{"formula": "orthorhombic CaF2", "case": "start: r²SCAN", "measured": "CaF2 (Fm-3m): smallest direct gap 12.1 eV (far-UV reflectance)", "xc": "G₀W₀@r2SCAN", "minimum over k of Ec(k) − Ev(k) in r2SCAN-based G0W0 [eV]": 12.19, "offset of the smallest direct gap above the band gap in G0W0 starting from r2SCAN [eV]": 0.00}
{"formula": "Sc2S3", "sg": "Fddd", "case": "start: r²SCAN", "measured": "band gap 2.8 eV", "xc": "G₀W₀@r2SCAN", "minimum over k of Ec(k) − Ev(k) in r2SCAN-based G0W0 [eV]": 2.45, "offset of the smallest direct gap above the band gap in G0W0 starting from r2SCAN [eV]": 0.03}
{"formula": "Ca3GeN3", "sg": "No. 148", "case": "start: r²SCAN", "xc": "G₀W₀@r2SCAN", "minimum over k of Ec(k) − Ev(k) in r2SCAN-based G0W0 [eV]": 1.84, "offset of the smallest direct gap above the band gap in G0W0 starting from r2SCAN [eV]": 0.35}
{"formula": "FeAsTe", "sg": "P21/c", "case": "start: r²SCAN", "xc": "G₀W₀@r2SCAN", "minimum over k of Ec(k) − Ev(k) in r2SCAN-based G0W0 [eV]": 1.04, "offset of the smallest direct gap above the band gap in G0W0 starting from r2SCAN [eV]": 0.05}